Calculated properties

Calculations on TiTaFeRu in F-43m with r2SCAN yield an energy above hull of 82 meV/atom, a cohesive energy of 6.28 eV/atom, a states at Fermi level of 0.44 per eV per atom, an unenhanced Sommerfeld coefficient of 4.20 mJ/(mol K²), a density of 10.99 g/cm³ and a formation energy with spin-orbit coupling of -0.388 eV/atom. Calculations on BaSnO$_{2}$ in P2$_{1}$/c with r2SCAN yield a vibrational entropy (50 K) of 18.8 J/(mol K), a vibrational entropy (100 K) of 48.8 J/(mol K), a vibrational entropy (200 K) of 95.6 J/(mol K), a vibrational entropy (298 K) of 128.8 J/(mol K), a vibrational entropy (600 K) of 193.6 J/(mol K) and a vibrational entropy (1000 K) of 243.6 J/(mol K). With r2SCAN, we obtain for Sr2AgGa in P21/m an energy above hull of 46 meV/atom, a cohesive energy of 2.67 eV/atom, a states at Fermi level of 0.55 per eV per atom, an unenhanced Sommerfeld coefficient of 5.16 mJ/(mol K²) and a density of 4.64 g/cm³. With r2SCAN, we obtain for Pd$_{2}$Pt$_{3}$Al$_{2}$ in C2/m an energy above hull of 97 meV/atom, a cohesive energy of 5.33 eV/atom, a states at Fermi level of 0.47 per eV per atom, an unenhanced Sommerfeld coefficient of 7.77 mJ/(mol K²), a density of 13.58 g/cm³ and a formation energy with spin-orbit coupling of -0.674 eV/atom. Calculations on Mn$_{2}$NiAuN in P4/mmm with r2SCAN yield an energy above hull of 0.0 meV/atom, a cohesive energy of 4.30 eV/atom, a states at Fermi level of 0.40 per eV per atom, an unenhanced Sommerfeld coefficient of 4.65 mJ/(mol K²), a density of 10.19 g/cm³ and a formation energy with spin-orbit coupling of -0.439 eV/atom. Calculations on Ir5CuGa6 in P2/m with r2SCAN yield an energy above hull of 75 meV/atom, a cohesive energy of 5.07 eV/atom, a states at Fermi level of 0.25 per eV per atom, an unenhanced Sommerfeld coefficient of 7.0 mJ/(mol K²), a density of 14.35 g/cm³ and a formation energy with spin-orbit coupling of -0.338 eV/atom. With r2SCAN, we obtain for Au$_{2}$Sb in C2/m an energy above hull of 49 meV/atom, a cohesive energy of 3.11 eV/atom, a states at Fermi level of 0.36 per eV per atom, an unenhanced Sommerfeld coefficient of 2.55 mJ/(mol K²), a density of 13.03 g/cm³ and a formation energy with spin-orbit coupling of 0.024 eV/atom. Calculations on Ba$_{2}$PdZn$_{7}$ in P-4m2 with r2SCAN yield an energy above hull of 74 meV/atom, a cohesive energy of 2.12 eV/atom, a states at Fermi level of 0.59 per eV per atom, an unenhanced Sommerfeld coefficient of 13.9 mJ/(mol K²) and a density of 6.43 g/cm³. Calculations on BaCuAl$_{6}$ in P4/mmm with r2SCAN yield an energy above hull of 32 meV/atom, a cohesive energy of 3.66 eV/atom, a states at Fermi level of 0.29 per eV per atom, an unenhanced Sommerfeld coefficient of 5.44 mJ/(mol K²) and a density of 3.70 g/cm³. With r2SCAN, we obtain for Sc3RuSi3 in Pnma an energy above hull of 0.0 meV/atom, a cohesive energy of 5.55 eV/atom, a states at Fermi level of 0.44 per eV per atom, an unenhanced Sommerfeld coefficient of 7.28 mJ/(mol K²) and a density of 4.44 g/cm³. With r²SCAN, harmonic, we obtain for Sc$_{5}$PS$_{4}$ in Immm a ratio of the lowest phonon gap's upper edge to its lower (1 if there is no gap) by r2SCAN of 1.25, a zero-point energy by r2SCAN of 42.5 meV per atom and a vibrational entropy at 298 K by r2SCAN of 259 J/(mol K). With r2SCAN, we obtain for pentaniobium trisilicide (Nb5Si3) in P6$_{3}$/mcm an energy above hull of 107 meV/atom, a cohesive energy of 6.40 eV/atom, a states at Fermi level of 0.51 per eV per atom, an unenhanced Sommerfeld coefficient of 9.68 mJ/(mol K²) and a density of 7.02 g/cm³. In the lab, it shows a density of 7.05 g/cm³ (hexagonal, stabilized by carbon, nitrogen and boron). With PBEsol+DMFT, we obtain for TiAl2Si in I-4m2 an electronic heat capacity coefficient γ of 2.844 mJ/(mol K²). Calculations on Hf$_{2}$Co$_{3}$Ru in P6$_{3}$/mmc with r2SCAN yield an energy above hull of 130 meV/atom, a cohesive energy of 5.85 eV/atom, a states at Fermi level of 0.70 per eV per atom, an unenhanced Sommerfeld coefficient of 9.96 mJ/(mol K²), a density of 12.3 g/cm³ and a formation energy with spin-orbit coupling of -0.323 eV/atom. Calculations on RhAl$_{4}$Ge (110) in I4$_{1}$/amd (4.2 Å film) with PBEsol+DMFT yield an electronic heat capacity coefficient γ of 7.170 mJ/(mol K²). With r2SCAN, we obtain for Sr$_{2}$FePtO$_{6}$ in P2$_{1}$/c an energy above hull of 37 meV/atom, a cohesive energy of 5.06 eV/atom, a states at Fermi level of 0.61 per eV per atom, an unenhanced Sommerfeld coefficient of 14.4 mJ/(mol K²), a density of 7.15 g/cm³ and a formation energy with spin-orbit coupling of -1.985 eV/atom. With r2SCAN, we obtain for 3C-silicon carbide (SiC) in F-43m a vibrational entropy (50 K) of 0.2 J/(mol K), a vibrational entropy (100 K) of 1.4 J/(mol K), a vibrational entropy (200 K) of 7.8 J/(mol K), a vibrational entropy (298 K) of 16.2 J/(mol K), a vibrational entropy (600 K) of 40.4 J/(mol K) and a vibrational entropy (1000 K) of 63.2 J/(mol K). In the lab, it shows a standard entropy of 17 J/(mol K) (298.15 K, evaluated compilation). With r2SCAN, we obtain for HfTa$_{4}$Mn$_{5}$ in P4/mmm an energy above hull of 38 meV/atom, a cohesive energy of 5.53 eV/atom, a states at Fermi level of 0.40 per eV per atom, an unenhanced Sommerfeld coefficient of 9.4 mJ/(mol K²), a density of 13.61 g/cm³ and a formation energy with spin-orbit coupling of -0.113 eV/atom. Calculations on LiCaN in Pna21 (element: Li) with r²SCAN, harmonic yield a ratio of the lowest phonon gap's upper edge to its lower (1 if there is no gap) by r2SCAN of 1.03, a zero-point energy by r2SCAN of 60.8 meV per atom, a vibrational entropy at 298 K by r2SCAN of 57.0 J/(mol K), a mean frequency of Li's vibrations by r2SCAN of 392 cm⁻¹, a mean force constant of Li by r2SCAN of 68 N/m and a root-mean-square displacement of Li along one axis at 0 K by r2SCAN of 0.086 Å. Calculations on La$_{21}$Fe$_{8}$Sn$_{7}$C$_{12}$ in Fm-3m with r2SCAN yield an energy above hull of 0.0 meV/atom, a cohesive energy of 5.38 eV/atom, a states at Fermi level of 0.36 per eV per atom, an unenhanced Sommerfeld coefficient of 40.8 mJ/(mol K²), a density of 6.35 g/cm³ and a formation energy with spin-orbit coupling of -0.504 eV/atom. Calculations on LaCu in Pnma with r2SCAN yield a vibrational entropy (50 K) of 16.6 J/(mol K), a vibrational entropy (100 K) of 41.2 J/(mol K), a vibrational entropy (200 K) of 72.6 J/(mol K), a vibrational entropy (298 K) of 92.0 J/(mol K), a vibrational entropy (600 K) of 126.4 J/(mol K) and a vibrational entropy (1000 K) of 151.8 J/(mol K). With r2SCAN, we obtain for HfCoPt$_{2}$ in P4/mmm an energy above hull of 22 meV/atom, a cohesive energy of 6.47 eV/atom, a states at Fermi level of 0.24 per eV per atom, an unenhanced Sommerfeld coefficient of 2.20 mJ/(mol K²), a density of 17.21 g/cm³ and a formation energy with spin-orbit coupling of -0.850 eV/atom. Calculations on RhPdBaO6 in P312, No. 149 with r2SCAN yield an isochoric heat capacity (50 K) of 35.1 J/(mol K), an isochoric heat capacity (100 K) of 73.8 J/(mol K), an isochoric heat capacity (200 K) of 135.9 J/(mol K), an isochoric heat capacity (298 K) of 171.9 J/(mol K), an isochoric heat capacity (600 K) of 208.8 J/(mol K) and an isochoric heat capacity (1000 K) of 218.7 J/(mol K). With PBEsol+DMFT, we obtain for the (010) surface of Ta3Mo in P21/m (9.2 Å film) an electronic heat capacity coefficient γ of 8.588 mJ/(mol K²).